Calculated properties

MgO (magnesium oxide)
functional: PBEsol, harmonic
minimum PBEsol ω_opt at Γ (< 0 if imaginary): 387 cm^-1
GGA-PBEsol frequency of the top Gamma-point phonon excluding the LO shift: 387 cm^-1
lowest cell-doubling zone-boundary phonon frequency from PBEsol (imaginary frequencies given as negative): 271 cm^-1
most negative imaginary-mode wavenumber calculated with the PBEsol functional (0 if none): 0 cm^-1
ω_max (PBEsol phonons): 692 cm^-1
⟨ω_ph⟩ from PBEsol: 388 cm^-1
lab value: highest zone-centre phonon = 396 cm⁻¹ (rocksalt, single crystal, 300 K, infrared spectroscopic ellipsometry)